{"compound": "Ta₅As₄", "space_group": "#87", "method": "r²SCAN", "average interband contribution to Im(ε) in the 800–2500 nm range": 36}
{"compound": "Cs₂Ca₂NpO₆", "space_group": "#12", "method": "HSE06", "calculated band gap [eV]": 4.25}
{"compound": "(001)-oriented Y₃Cu₄Sn₄ surface", "space_group": "#71", "system": "Y-terminated, with 2 Cu beneath", "method": "r²SCAN", "WF [eV]": 2.91}
{"compound": "GaAl₂N₃", "space_group": "#186", "system": "+0.5% biaxial strain parallel to (0001)", "method": "HSE06", "calculated band gap [eV]": 4.55, "experiment": "GaAl2N3 (alloy, P63mc): band gap = 4.87 eV (film, optical transmittance and reflectance)"}
{"compound": "CaB₃O₄(OH)₃", "space_group": "#14", "method": "r²SCAN", "electron effective mass [m₀]": 0.62}
{"compound": "CaMoF₅", "space_group": "#14", "method": "r2SCAN+U", "electron effective mass for density of states calculations [m₀]": 2.2, "effective conduction band density of states (300 K) [cm^-3]": 8e+19, "energy separation to the next conduction band of the same spin [eV]": 0.00, "energy separation to the opposite-spin conduction band minimum [eV]": 0.42, "valence-band density-of-states effective mass [m₀]": 16, "effective density of states in the valence band at 300 K [cm^-3]": 1.7e+21}
{"compound": "Nd(IO₃)₃ (neodymium(III) iodate)", "space_group": "#14", "system": "point defect Zr_Nd, in equilibrium with the host's decomposition products", "method": "r2SCAN with HSE06 band edges", "E_f(q = +1, E_F = E_VBM) [eV]": -0.41, "E_f(q = 0, E_F = E_VBM) [eV]": 3.14, "E_f(q = -1, E_F = E_VBM) [eV]": 5.96}
{"compound": "Sb2Si2Te15", "space_group": "P-31m", "system": "no spin", "method": "r2SCAN+rVV10", "formation energy from the elements [eV/atom]": -0.03}
{"compound": "CsCuO", "space_group": "#63", "system": "negative charge carriers (e⁻)", "method": "r2SCAN with spin–orbit coupling", "remark": "The undoped crystal's own electrons and holes change the coefficient by 10 μV/K or more up to 10¹⁸ per cm³ at 900 K, and the second set's often at heavier doping and lower temperature too. Those values hang on the gap, and on giving electrons and holes the same relaxation time. r2SCAN usually makes a gap too narrow. HSE06 gives these bands a gap of 2.20 eV", "Seebeck coefficient at 600 K and a carrier concentration of 1e+18 cm⁻³ [uV/K]": -632, "Seebeck coefficient at 600 K and a carrier concentration of 1e+19 cm⁻³ [uV/K]": -434, "Seebeck coefficient at 600 K and a carrier concentration of 1e+20 cm⁻³ [uV/K]": -242, "Seebeck coefficient at 600 K and a carrier concentration of 1e+21 cm⁻³ [uV/K]": -83}
{"compound": "ilmenite-type sodium metabismuthate", "method": "AMSET without the carriers' screening of phonons (r2SCAN's bands fitted to HSE06's, with spin-orbit coupling)", "μ_e (AMSET, 900 K) [cm² V⁻¹ s⁻¹]": 9, "(S²σ)_max (n-type, T = 900 K, AMSET) [μW/(cm K²)]": 2.4, "thermoelectric power from AMSET for 10¹⁹ electrons/cm³ at 900 K [uV/K]": -312, "peak n-type ZT at 900 K with an assumed lattice thermal conductivity": 0.19, "electron mobility μ_e at 900 K along the second-highest-mobility axis (AMSET) [cm² V⁻¹ s⁻¹]": 10, "polar optical phonon scattering rate of electrons in the pure crystal at 900 K [per ps]": 413.6}
{"compound": "Ag3SiP7", "space_group": "P21/m", "method": "r2SCAN shifted to the HSE06 gap", "index of refraction at 589 nm for light polarized perpendicular to the ab-plane": 4.18, "refractive index n along [100] at λ = 589 nm": 5.02, "refractive index n along [010] at λ = 589 nm": 5.00}
{"compound": "Zr6IrPt", "space_group": "I4/mmm", "method": "r²SCAN", "remark": "metallic, and in good metals electrons carry most of the heat", "Pugh ratio (K/G)": 2.34, "longitudinal wave velocity [km s⁻¹]": 4.58, "sound velocity v_T (shear mode) [km s⁻¹]": 2.39, "v_m [km s⁻¹]": 2.67, "Debye temperature [K]": 291, "minimum lattice thermal conductivity κ_min [W m⁻¹ K⁻¹]": 0.69}